La₆Mg₂₃Sb in Fm3̄m, No. 225
functional: r²SCAN
states at the Fermi level per eV per atom of its element (La 5d): 1.47
states at the Fermi level per eV per atom of its element (La 4f): 0.099
states at the Fermi level per eV per atom of its element (Sb 5s): 0.010
states at the Fermi level per eV per atom of its element (Sb 5p): 0.059

CdCl2-type CdBr₂, conduction electrons
functional: HSE06 + SOC
highest power factor over relaxation time (with a coefficient of at least 100 microvolt per K, 900 K): 11 ×10¹⁰ W/(m K² s)

YNi₄Al in F4̄3m, No. 216
functional: r²SCAN
permittivity at 633 nm (ε1): -6.9
permittivity at 633 nm (ε2): 13

P4/nmm LiOH(001) on Pnma Sr3SiO(010)
functional: r²SCAN+rVV10
work of separation: 0.657 J/m²
shortest distance across: 1.61 Å
interface dipole: -1.60 eV

LaCuTa2O7Cl in P4/mmm
functional: r²SCAN+U
formation energy: -2.87 eV/atom

BaYAgSe3 in Cmcm
functional: r²SCAN+rVV10
isochoric specific heat at 298 K: 0.254 J/(g K)

Sr3ScBi3 in C2/m
functional: r²SCAN+rVV10
bulk modulus: 31 GPa

Ta₂GaC in R3̄m, No. 166
functional: r²SCAN
shear modulus: 66.3 GPa
Young's modulus: 179 GPa
Poisson ratio: 0.35
density: 12.8 g/cm³
hydrostatic bulk modulus: 195 GPa
universal anisotropy index: 1.4
experiment: Ta2GaC (P63/mmc): density 13.05 g/cm³ (theoretical density from lattice parameters)

Y2Pt3Ga9 in C2/c
functional: r²SCAN
electrons per atom (filled shells, Ga 4p): 2.1
band centre from the Fermi level (filled shells, Ga 4p): -4.82 eV

TlC₃H₂Se in P1̄, No. 2
functional: r²SCAN shifted to the HSE06 gap + SOC
theoretical onset above band gap: 0.18 eV
onset of direct absorption at 10 per μm: 2.39 eV
direct absorption at 589 nm: 2.7 per μm
efficiency of an ideal solar cell 0.5 μm thick by direct absorption: 21.4 %

TaNi3 in Pmmn, -1% biaxial strain in the (001) plane
functional: EAM (force field)
volume: 11.8 Å³/atom
experiment: unstrained TaNi3 (Pmmn): volume 12.34 Å³/atom (diffraction)

C₁₂H₁₃N₃O₃ in P1̄, No. 2
functional: r²SCAN+rVV10 shifted to the HSE06 gap
theoretical onset above band gap: 0.05 eV
onset of direct absorption at 10 per μm: 2.36 eV
direct absorption at 589 nm: 0.00 per μm
efficiency of an ideal solar cell 0.5 μm thick by direct absorption: 11.6 %